Cs₂CoO₃ (space group Cmcm) by r2SCAN+rVV10 => magnetic moment 0.00 μB per atom
PdIBr (space group P21/c) by r2SCAN+rVV10 => volume 28.8 Å³ per atom
Ga7AlP8 (space group P-4m2) by PBEsol+D3(BJ) => calculated band gap 1.42 eV
cubic rubidium germanium tribromide (space group Pm-3m) by HSE06+D3 => calculated band gap 0.69 eV; vs measured: RbGeBr3 (perovskite): band gap 2.74 eV
BaSrSnO₄ (space group I4mm) by DFT-HSE06 => calculated band gap 4.51 eV
Ca₂CdN₂ (space group I4/mmm) by r2SCAN+rVV10 => formation energy -0.73 eV per atom
barium thorium oxide (BaThO₃) (space group R3c) by DFT-r2SCAN => density 7.53 g/cm³, cohesive energy 6.90 eV/atom; vs measured: BaThO3 (perovskite type): density 7.68 g/cm³ (X-ray cell volume)
NaTl-type NaIn, -1.2% biaxial strain parallel to (001) by DFT-r2SCAN (remark: without LO-TO splitting) => highest zone-center phonon 179 cm⁻¹
BaPbNb₂O₆ (space group P4/mmm), neutral vacancy on the oxygen sublattice (site 2 of 2), cell size N_atoms = 30 by DFT-PBE => density of states within about 0.4 eV of the Fermi level 0.323 states/eV per atom
CsPbClF2 (space group P4mm) by DFT-HSE06 => calculated least direct gap 4.32 eV
rock-salt tantalum monocarbide (space group Fm-3m), +0.5% biaxial strain parallel to (001) by DFT-PBEsol => lowest optical phonon at the zone centre (negative if imaginary) 546.4 cm⁻¹, resistivity from phonons at 300 K (in the basal plane) 16.31 μΩ cm, resistivity from phonons at 300 K (along c) 14.92 μΩ cm, electron-phonon coupling constant λ 0.786, electrons' mean free path at 300 K 4.529 nm; vs measured: unstrained TaC (Fm-3m): electron–phonon coupling constant 0.62; unstrained TaC (NaCl type, Fm-3m): resistivity 30 μΩ cm; unstrained TaC (fcc, Fm-3m): resistivity 30 μΩ cm (pyrolytic deposit)
NbCo₂Zn (space group Fm-3m) by r2SCAN+rVV10 => largest atomic moment 1.35 μB, magnetisation 0.00 T, size of the spin polarisation at Fermi level 0.0 %, lead of parallel spins over the best other order -90 meV per magnetic atom
graphite (carbon) (space group P6₃/mmc), uniaxial strain ε = -1.5% along [11-20] by rev-vdW-DF2 => volume 8.6 Å³ per atom; vs measured: unstrained C (P63/mmc): volume 8.82 Å³/atom (diffraction)
Dy₂Ti₃O₉ (space group Pnma) by DFT-r2SCAN (remark: 4f moments left out) => magnetic moment 0.00 μB per atom
Sm₂ScV₃O₁₂ (space group I4₁/amd) by DFT-r2SCAN (remark: 4f moments left out) => magnetic moment 0.00 μB per atom
Ag₃In (space group P6₃/mmc) by DFT-r2SCAN => phonon-limited resistivity at 300 K 6.5 μΩ cm
HoCoBS (space group P4/nmm) by DFT-PBE => volume 14.6 Å³ per atom
LiCN₂H (space group R3) by DFT-r2SCAN => electronic permittivity 2.94, lowest optical vibration at Γ 123 cm⁻¹, highest vibration at Γ, with the longitudinal shift 3441 cm⁻¹
AlBNP (space group P3m1), uniaxial strain ε = -1% along [1-100] by PET-MAD-S 1.6+D3(BJ) (machine-learned potential) (remark: without LO-TO splitting) => highest zone-center phonon 812 cm⁻¹
CaBe₂As₂ (space group P-3m1) by DFT-PBEsol => density 3.990 g/cm³, mean distance to the nearest neighbour 2.435 Å, lattice constant a 3.852 Å, lattice constant c 6.735 Å, mean distance from the Be site to its 4 nearest neighbours 2.318 Å; vs measured: a = 3.876 Å (Guinier powder X-ray diffraction)
Tl3CrBrCl4 (space group C2/c) by r2SCAN+U+rVV10 => density 5.96 g/cm³, energy above competing phases 48 meV/atom
Mg₂Zn₃O₅ (space group Immm), P = 4 GPa by PBE+D3 => calculated smallest direct gap 0.665 eV; vs measured: Zn0.6Mg0.4O (alloy, wurtzite, P63mc): optical gap 4.35 eV (film, 298 K, direct-gap plot, excitonic edge, barrier layer, optical transmittance)
RbScSe₂ (space group R-3m) by r2SCANh => calculated band gap 2.35 eV
Heusler LiPd2Ge (space group Fm-3m), -1% uniaxial strain along [001] by DFT-r2SCAN => resistivity times mean free path, ρλ (in the basal plane) 7.679 10⁻¹⁶ Ω m², resistivity times mean free path, ρλ (along c) 7.953 10⁻¹⁶ Ω m²